Computed values

According to vdW-DF-cx, La3InO (P4/mmm) has a N(E) within ~0.2 eV of E_F of 0.802 states/eV per atom.

According to r2SCAN, Sr4Sn5Ge2 (P2/m) has a principal EFG component V_zz at the Ge site of -8.40 ×10²¹ V/m², a η of the EFG at Ge of 0.12, an absolute value of eQV_zz/h at the germanium nucleus of 39.8 MHz and a frequency of the uppermost Ge NQR line of 6.63 MHz.

According to r2SCAN, a random alloy of NixPd1−xGe (x = 0.25) (Pnma) has a ΔE_mix of 19.0 meV per atom, an interaction parameter Ω of 0.202 eV per shared site, a mass per unit volume of 8.97 g cm⁻³ and a volume in excess of the Vegard's law prediction of 0.5 %.

According to r²SCAN with spin–orbit coupling, V2WPd (Cmmm) has a magnetocrystalline anisotropy K of 0.44 MJ/m³ and a magnetocrystalline anisotropy energy of 0.080 meV per magnetic atom.

At the MN12-SX level, ordered MgS0.5Se0.5 (R-3m) (biaxially strained by -3% in the (0001) plane, cell otherwise fixed) shows a calculated direct band gap of 4.282 eV.

According to r²SCAN shifted to the HSE06 gap, Tl3VO4 (Imm2) has a threshold energy for direct absorption of 1 per micrometer of 3.58 eV, a calculated excess of the optical onset over the energy gap of 0.21 eV, a threshold energy for direct absorption of 10 per micrometer of 3.79 eV, a direct contribution to the absorption coefficient at 589 nm of 0.00 per μm and an ideal solar conversion efficiency of a 0.5 micron thick PV cell without phonon-assisted absorption of 0.9 %.

At the HSE06 level, Fe(SO4)2 (C2/m) shows a calculated bandgap E_g for a single spin orientation of 8.45 eV.

According to r2SCAN, Sc8NiGa2 (C2/m) has a largest sphere-integrated spin magnetic moment of 0.48 μB.

According to r²SCAN+rVV10, MgRhF6 (C2/m) has an effective electron mass at 6° to the a direction of 18 m_0, an effective mass of electrons along the crystallographic b axis of 21 m_0 and an effective electron mass at 6° to the ab-plane normal of 24 m_0.

According to r2SCAN, Ni3Cu2Al (P-3m1) has an average formation energy E_f for a vacancy set of 1.60 eV.

At the r²SCAN with spin–orbit coupling level, electrons in Sr4LaO(BO3)3 (Cm) shows a (PF/τ)_max (300 K) of 3.1 ×10¹⁰ W/(m K² s), a (PF/τ)_max (600 K) of 8.0 ×10¹⁰ W/(m K² s) and a (PF/τ)_max (900 K) of 13 ×10¹⁰ W/(m K² s).

According to HSE06, C18H14FNO2 (P-1) has a calculated min. direct gap of 3.55 eV and a calculated band gap with SOC of 3.55 eV.

At the r²SCAN+rVV10 level, Ba3Ag2S4 (C2/m) (at 300 K) shows a κ_ph of 1.0 W m-1 K-1, a monoisotopic lattice thermal conductivity of 1.0 W m-1 K-1, a lattice thermal conductivity of a polycrystal with 100 nm grains of 0.84 W m-1 K-1, a phonon thermal diffusivity of 0.67 mm²/s, a C_V of 1.52 MJ/(m³ K) and a C_v-weighted anharmonic phonon linewidth as % of frequency of 6.6.

At the r2SCAN level, Na3NbS4 (Fdd2) shows an effective electron mass in the a direction of 1.5 m_0, an effective mass of electrons along the crystallographic b axis of 1.6 m_0 and a c-axis electron effective mass of 1.9 m_0.

According to r²SCAN0, C17H15NO4 (P1) has a calculated direct band gap of 4.417 eV.

According to r2SCAN, RbBeInF4 (P2_1/m) has an effective mass of electrons along the crystallographic b axis of 0.53 m_0, an effective electron mass in the a direction of 0.88 m_0 and an effective mass of electrons along the ab-plane normal of 8.4 m_0.

At the r²SCAN+rVV10 with HSE06 band edges level, a Ba dopant on a Cs site in Cs2RbGe2Br7 (C2/m) (atomic chemical potentials pinned by the products of host decomposition) (remark: further charges may be stable) shows an E_form at the VBM (q = +1) of 0.45 eV and an E_form at the VBM (q = 0) of 1.88 eV.

At the r²SCAN+rVV10 level, LiTlI4 (I-4) shows a frequency of the uppermost I NQR line of 315 MHz.

According to r2SCAN, Ti6Bi2N (P-3m1) has a B_0 of 114 GPa.

According to r²SCAN+rVV10, BaVSe3 (Cmc2_1) has an average volume per atom of 25.0 Å^3/atom. Experiment gives BaVSe3 (P63/mmc) a volume of 24.87 Å³/atom (diffraction).

At the r²SCAN with HSE06 band edges level, N vacancy in InAlN2 (I-42d) (remark: further charges may be stable) shows an emission FWHM at 300 K for electron capture in charge state +2 of 0.47 eV.

At the r2SCAN level, Fe3Pt2Ni3 (R3m) shows a N(E) within ~0.2 eV of E_F of 0.909 states/eV per atom, a spin polarization near the Fermi level of -66.36 % and a maximum atom-resolved spin moment of 3.122 μB.

At the HSE06 level, TlAgF4 (Cmmm) shows a calculated VBM–CBM gap of 1.44 eV.

According to PBEsol+DMFT, Lu3IrCo2 (P-3m1) (in the unit cell of Sc3IrCo2) has a largest long-lived d-shell local moment in the paramagnetic state of 0.323 μB, a largest instantaneous d-shell moment m_inst of 1.429 μB and a quasiparticle mass renormalization of 1.494.